Within VASP (PBE+U), GaN with the Ca–S pair defect is found to have a defect level (VBM = 0) of 0.5630 eV, a hole capture barrier height of 0.0162 eV, a log₁₀ of the hole capture rate constant of -6.67 cm³/s and an emission energy of 2.31 eV.

When unstrained NbSiAs (P4/nmm) is measured, the resistivity is 410 μΩ cm (300 K). tetragonal NbSiAs (space group P4/nmm) (-2.4% biaxial strain parallel to (001)) was studied in GGA-PBEsol (remark: doubtful: the k-mesh, or the interpolation on it, may be too coarse), where its ρ(300 K) equals 29 uOhm cm.

Within SevenNet-0 (machine-learned potential), HfGeO4 (space group I41/a) (+2.25% uniaxial strain along [110], other dimensions held) is found to have an energy relative to the unstrained structure of 5.795 meV per atom and a uniaxial normal stress (compression negative) of 7.657 GPa.

Within evGW0, tetragonal TlPb2Ta3O10 (space group P4/mmm) is found to have a calculated energy gap of 3.8 eV.